Formula & Symmetry & System & Theory & Result \\
\hline
trigonal Nb₂V₄O₉ & No. 165 & pH: 7 & a Pourbaix diagram (r²SCAN+U, with tabulated energies of ions and oxides) & Pourbaix decomposition energy at pH 7 and 1.23 V 0.90 eV atom⁻¹; atomic fraction lost to dissolution or gas evolution at pH 7 and 1.23 V (excluding O and H) 67 % \\
triclinic CuZn₂₃Mo₇TcN₃₂ & No. 1 & pH: 7 & a Pourbaix diagram (r²SCAN, with tabulated energies of ions and oxides) & Pourbaix decomposition energy at pH 7 and 1.23 V 2.38 eV atom⁻¹; atomic fraction lost to dissolution or gas evolution at pH 7 and 1.23 V (excluding O and H) 98 %; V(O-containing solid products)/V(parent) at pH 7, E = 1.23 V 0.0 \\